[r2SCAN meta-GGA] La2IrAu in Pbcm: volume = 26.1 Å³/atom
[r2SCAN+rVV10] InOBr in Pmmn: lowest optical vibration at Γ = 50 cm⁻¹, highest vibration at Γ, with the longitudinal shift = 631 cm⁻¹, least principal static permittivity = 5.39
[r2SCAN+U+rVV10] KLiMn2O4 in Cmcm: volume = 10.9 Å³/atom
[WC] (001) SrPtSi surface in P213, 9.7 Å thick film: density of states within about 0.2 eV of the Fermi level = 0.510 states/eV per atom
[r2SCAN meta-GGA] ZnSeO4·H2O in C2/c: magnetic moment = 0.00 μB/atom
[HSE06 hybrid DFT] stannite-type Cu2HgGeS4: calculated band gap = 1.12 eV [measured: Cu2HgGeS4 (high-temperature orthorhombic, Pmn21): band gap 1.6 eV]
[r2SCAN+rVV10] FeHfI3Cl3 in Pmn21: density = 4.71 g/cm³, cohesive energy = 3.76 eV/atom
[GFN1-xTB (tight binding)] Nb7Au in Im-3m: bulk modulus = 123 GPa
[r2SCAN+D4] AlSbI6 in C2/m: formation energy = -0.56 eV/atom
[GLLB-SC] Ba2CuO2Cl in R-3m, +0.5% strain applied along the [0001] axis: calculated smallest direct gap = 5.038 eV
[HSE06 hybrid DFT] geikielite (MgTiO3) in R-3: calculated band gap = 5.28 eV [measured: band gap 3.7 eV (geikielite)]
[PBE+D3(BJ)] AgGa in P-6m2: volume = 16.8 Å³/atom [measured: AgGa (Pm-3m): volume 15.94 Å³/atom (diffraction)]
[GGA-PBE] Ru3O5F in Pmn21: shear modulus = 85 GPa, Young's modulus = 228 GPa
[r2SCAN+rVV10] LaNi2SbO6 in C2/m: magnetic moment = 0.00 μB/atom
[r2SCAN meta-GGA] Hf7Ge3O20 in C2: electronic permittivity by r2SCAN = 4.48
[rev-vdW-DF2] KAs4O6Br in P6/mmm: formation energy = -1.39 eV/atom